zinc-blende ZnS (F-43m) by GGA-PBEsol → mean electronic relative permittivity 6.064, long-wavelength refractive index (mean over directions) 2.463, birefringence (extraordinary less ordinary index) 0.000; vs measured: electronic permittivity 5.13 (cubic), refractive index 2.36 (β, single crystal, at 600 nm); ZnS (wurtzite, P63mc): size of the birefringence 0.02
BaAg₂Te₂ (Pnma, orthorhombic) by r²SCAN+rVV10 → volume 29.7 Å³/atom
boron nitride (Fmm2, orthorhombic), (010) in-plane biaxial strain of +1% by LDA (VWN) → theoretical band gap 3.20 eV; vs measured: unstrained BN (phase not stated): band gap 6.4 eV (300 K, indirect)
Rb₃IrO₄ (I4/mmm, tetragonal) by GGA-PBE → largest atomic moment 0.65 μB, magnetisation 0.00 T, lead of parallel spins over the best other order -1.9 meV per magnetic atom
Na₆BiH₂Br (P4/mmm, tetragonal) by r²SCAN+rVV10 → theoretical band gap 0.59 eV
chalcopyrite NaPN2 (I-42d), +4.5% biaxial strain in the (001) plane by GGA-PBEsol → lowest optical phonon at the zone centre (negative if imaginary) 145.3 cm⁻¹, mean lattice thermal conductivity at 300 K 12.77 W/(m K), lattice thermal conductivity across the c axis at 300 K 14.16 W/(m K), lattice thermal conductivity along the c axis at 300 K 9.974 W/(m K), mean lattice thermal conductivity at 300 K with a single isotope of each element 12.77 W/(m K)
lead sulphide (Immm, orthorhombic) by r²SCAN → energy of formation -0.63 eV/atom; vs measured: PbS (galena, Fm-3m): formation enthalpy -24 kcal/mol (298 K)
ordered WS₁.₅Te₀.₅ (Pmc2₁, orthorhombic), 2D form, thickness 1 layer by r²SCAN+D3(BJ) → cleavage energy 0.46 J/m2
HfSiC₂ (P-4m2, tetragonal) by PET-MAD-S 1.6 (machine-learned potential) → energy of formation -0.15 eV/atom
LaRhBi (F-43m) by PBEsol with the coupling to phonons → Sommerfeld coefficient γ 50.37 mJ/(mol K²)
ZrAu₂ (I4/mmm, tetragonal) by GGA-PBEsol → bulk modulus 168 GPa
LiMg₂SbTe (P3m1, trigonal) by r²SCAN+rVV10 → static permittivity 18.7
InGaAl8As10 (Cm), -2% biaxial strain in the (100) plane by HSE06@PBE → theoretical smallest direct gap 1.794 eV
Sn₃Ir₂S₃ (R-3, rhombohedral) by HSE → theoretical least direct gap 0.39 eV
Sr₃In₂ (I4/mmm, tetragonal) by r²SCAN, from the optical spectrum → plasma energy of the free electrons 4.13 eV
cadmium(II) chloride (Pnnm, orthorhombic) by DFT-LDA → shear modulus (Hill average) 13.50 GPa, Young's modulus (Hill average) 36.80 GPa, Poisson's ratio (Hill average) 0.363, longitudinal speed of sound in a polycrystal 3.808 km/s, transverse speed of sound in a polycrystal 1.767 km/s
Rb₃CoO₃I (P6₃/m, hexagonal) by r²SCAN+U+rVV10 (remark: the magnetic order is undecided) → largest atomic moment 1.00 μB, magnetisation 0.06 T, lead of parallel spins over the best other order 0.0 meV per magnetic atom
cotunnite-type lead dibromide (Pnma, orthorhombic) by G₀W₀@r²SCAN (with r²SCAN's spin-orbit coupling added) → theoretical least direct gap by G0W0 with spin-orbit coupling 4.09 eV, theoretical excess of the least direct gap over the band gap by G0W0 with spin-orbit coupling 0.12 eV
ordered Ta₀.₅Nb₀.₅Ru (P4/mmm, tetragonal) by GGA-PBEsol → energy of formation -0.26 eV/atom
BeTe (F-43m) by RPBE+D3 → theoretical smallest direct gap 3.936 eV; vs measured: smallest direct gap 4.1 eV (298 K)
Ag (Fm-3m) by DFT-LDA → density of states within about 0.4 eV of the Fermi level 0.281 states/eV per atom
LuScRuPt (F-43m, cubic) by GGA-PBEsol → phonon-limited resistivity at 300 K along the best direction 3.98 μΩ cm, ratio of the highest to the lowest resistivity by direction 1.00, phonon-limited resistivity at 77 K by Ziman's formula 0.68 μΩ cm, rise of the phonon-limited resistivity with temperature at 300 K 0.359 % per K, Drude lifetime of the electrons at 300 K 60.8 fs, plasma energy in PBEsol 4.50 eV
Fe₄Cu₂Be₉Si₃ (C2, monoclinic) by r²SCAN → volume 9.4 Å³/atom
hexagonal close-packed rhenium, pressure: 2.5 GPa by GGA-PBEsol → phonon-limited resistivity at 300 K 12.0 μΩ cm; vs measured: Re (P63/mmc) at ambient pressure: resistivity 19.2 μΩ cm
Ca₂CrRuO₆ (R-3, rhombohedral), double counting: following, kelvin: 600 by PBEsol+DMFT at 600 K → magnetic ions' share of the states at the poorer edge of the gap by DMFT, taken as 0 if there is no gap or a wide band sets it 41 %
ThZrO4 (P-4m2) by HSE → theoretical least direct gap 4.51 eV
cubic VFeSb by GGA-PBEsol → lowest optical phonon at the zone centre (negative if imaginary) 223.1 cm⁻¹, mean lattice thermal conductivity at 300 K 23.49 W/(m K), mean lattice thermal conductivity at 300 K with a single isotope of each element 23.72 W/(m K); vs measured: thermal conductivity 13 W/(m K) (300 K)
ScBeAlC₂ (P3m1, trigonal) by r²SCAN → shear modulus 158 GPa, Young's modulus 369 GPa
strontium squarate (I4/mcm, tetragonal) by r²SCAN → theoretical band gap 2.77 eV
YRhB (C2/c, monoclinic) by r²SCAN → density 6.98 g/cm³, cohesive energy 5.91 eV/atom, states at Fermi level 0.21 per eV per atom
tetragonal thallium(I) perrhenate by r²SCAN+rVV10, averaged at 300 K → mean hole mass 1.46 mₑ
hexagonal tungsten monocarbide (P-6m2, hexagonal), ε_biax = +3% in the (0001) plane, all other strains zero by GGA-PBEsol → lowest optical phonon at the zone centre (negative if imaginary) 531.3 cm⁻¹, resistivity from phonons at 300 K (in the basal plane) 13.05 μΩ cm, resistivity from phonons at 300 K (along c) 18.51 μΩ cm, electron-phonon coupling constant λ 0.171, electrons' mean free path at 300 K 19.13 nm; vs measured: unstrained WC (P-6m2): resistivity 19 μΩ cm; unstrained WC (hexagonal, P-6m2): resistivity 20 μΩ cm (293 K)